Simulation summary

Pd5Pt6Zn in Immm by DFT-r2SCAN → elastic constant C11 277 GPa, elastic constant C12 192 GPa, elastic constant C13 212 GPa, elastic constant C22 275 GPa, elastic constant C23 184 GPa, elastic constant C33 282 GPa
Ir-Au-Zn compound IrAuZn2 in Cmmm, #65 by DFT-r2SCAN → bare Drude plasma energy 6.27 eV, minimum principal-axis bare plasma energy ħω_p,min 4.51 eV, energy of the lowest plasmon mode 17.09 eV, Q_LSP (−ε′/ε″) at 633 nm 0.17, total solar absorptance of an opaque surface 39 %, daylight transmittance of a 10 nm film 28 %
Y20Si12C in P2/m by DFT-r2SCAN → mean Y Bader volume 17.7 Å^3, mean Si Bader volume 34.3 Å^3, mean C Bader volume 22.0 Å^3
trigonal Se in P3221 by DFT-r2SCAN (remark: doubtful: it relaxed to a cell whose proportions differ from the given one's by over 8%) → theoretical Eg 1.3 eV; vs measured: band gap = 1.8 eV (hexagonal selenium, quoted experimental value)
Ir2CuInB (iridium copper indium boride) in P4/mmm, #123 by DFT-r2SCAN → mean imaginary dielectric constant ε₂ due to interband transitions at wavelengths of 800 to 2500 nm 6.8
Cs2AgHgF6 in I4/mmm by DFT-r2SCAN → cell volume per atom 19 A^3/atom
Au-Cu-Sn-Bi compound AuCu3Sn2Bi2 in P3m1, #156 by r²SCAN+SOC → density of states N(E) averaged over approximately EF ± 0.4 eV 0.403 states/eV per atom
Ga7Te10 (gallium telluride) in R32, #155, at T = 300 K by r²SCAN+rVV10 → 100 × F_cubic/F_harmonic at classical thermal displacements 19, 4ph percentage of the scattering rate of heat-carrying modes 18, coherence contribution to lattice thermal conductivity in percent 8
NaHfO5As in C2/c, #15 by r²SCAN shifted to the HSE06 gap → n(589 nm) nearly ⊥ bc 1.74, refractive index n along [010] at λ = 589 nm 1.77, index of refraction at 589 nm for light polarized 3° from the c-axis 1.87
La-Y-Bi compound LaYBi in Cmcm, #63 by r²SCAN+rVV10 → Y–Bi nearest-neighbor distance 3.31 Å, La–Bi nearest-neighbor distance 3.39 Å
film of cubic Au(111) on rhombohedral La2GeI2(0001) by r²SCAN+rVV10 with HSE06 band edges (remark: this method failed a lab check: a barrier's change between two metals on one substrate) → Ec − EF at the interface 0.121 eV, EF − Ev at the interface 0.515 eV
a-ZrO2/4H-SiC heterojunction by r²SCAN with hybrid band edges (remark: a learned potential made the glass; this method failed a lab check: barrier for electrons) → conduction band offset of ZrO2 with respect to 4H-SiC 0.266 eV; vs measured: the interface of SiC with ZrO2: conduction band offset = 1.6 eV (ZrO2's edge is the higher, film, SiC is 4H polytype)
Sr-Pd-Ga compound Sr2Pd2Ga in Fdd2, #43 by DFT-r2SCAN → elastic constant C11 79.8 GPa, elastic constant C12 47.6 GPa, elastic constant C13 35.6 GPa, elastic constant C22 90.4 GPa, elastic constant C23 39.0 GPa, elastic constant C33 79.1 GPa
B4PAsSb2 in Pmm2 by DFT-r2SCAN → hole effective mass (harmonic mean over directions) 0.223 mₑ
Hf2FeSi (hafnium iron silicide) in Amm2, #38 by r²SCAN+rVV10 (remark: doubtful: it includes the strain energy of another functional's geometry) → energy relative to the Cmcm phase 69.07 meV/atom
MgInAlS4 (magnesium indium aluminum sulfide) in Imma, #74 by evGW0 from r²SCAN → minimum vertical QP gap in eigenvalue-only self-consistent GW with fixed W (evGW0) 2.65 eV
Ba-La-Ni-Ga compound BaLa2Ni4Ga2 in C2/m, #12 by DFT-r2SCAN → Re(ε) at 633 nm -0.83, imaginary part of the relative permittivity at 633 nm 18
NpZn3P3 (neptunium zinc phosphide) in P63/mmc, #194 by DFT-r2SCAN → net magnetization 0.34 T, spin polarization of the density of states at the Fermi level 100 %
Ti3ZnAl3Si2 in P-62m by PET-OMat-S (machine-learned potential) → bulk modulus K 119 GPa
ordered Ta0.5Nb1.5Ni in Amm2, #38 by PET-MAD-S 1.6 (machine-learned potential) → lowest Γ-point phonon frequency excluding acoustic modes (imaginary reported as negative) 104.7 cm⁻¹
C10H8N6O4Tl2 in P21/c, #14 by r²SCAN+rVV10 → cell volume per atom 11 A^3/atom
Ti/InAs(110) by DFT-r2SCAN → interfacial energy -1.57 J/m²
CrMnNiGa in F-43m by DFT-r2SCAN → g(EF) 0.63 per eV per atom
CeRhSi in Pnma by DFT-r2SCAN → cell volume per atom 18 A^3/atom
HoCo4B in P6/mmm by DFT-r2SCAN → average Bader charge of Ho 1.57 e, average Bader charge of Co -0.27 e, average Bader charge of B -0.50 e
Fe-Zn-Ga compound Fe2ZnGa in I4/mmm, #139 by DFT-HSE06 (remark: doubtful: it includes the strain energy of another functional's geometry) → ΔHf 0.0 eV/atom
alpha-Ge, H_{i}–P_{Ge} by DFT-r2SCAN → binding energy of the complex (isolated defects minus complex) for P_{Ge}[+1] + H_{i}[-1] -> (P_{Ge}-H_{i})[0] 0.80 eV
CuSn2Sb (copper tin antimonide) in R-3m, #166, constrained to the AuSn2Sb lattice by DFT-r2SCAN → density of states N(E) averaged over approximately EF ± 0.2 eV 0.492 states/eV per atom, ⟨vF⟩ 8.941 10⁵ m/s, polarization-averaged intraband plasma energy 7.580 eV, Drude plasma frequency for light polarized along c 8.344 eV, mean ρ0 × λ over crystal directions 9.754 10⁻¹⁶ Ω m², product of resistivity and electron mean free path in the ab plane 10.50 10⁻¹⁶ Ω m²
Ag3N5O6(010) slab in Cmc21, #36, terminated by N over NO4, from the bulk band edges by DFT-HSE06 → conduction band minimum below the vacuum level 3.1 eV
Ca-Rh-Ga compound Ca3Rh4Ga2 in C2/m, #12 by DFT-r2SCAN → cell volume per atom 20 A^3/atom
Hf-Au-Zn compound Hf2AuZn16 in R3m, #160 by DFT-r2SCAN → reflectivity (450 nm) 56 %, reflectivity (550 nm) 55 %, reflectivity (633 nm) 56 %, reflectivity (650 nm) 55 %
non-crystalline Si0.92Sc0.08O1.707N0.169 by DFT-r2SCAN (remark: a learned potential made the glass) → energy of formation per atom -2.763 eV/atom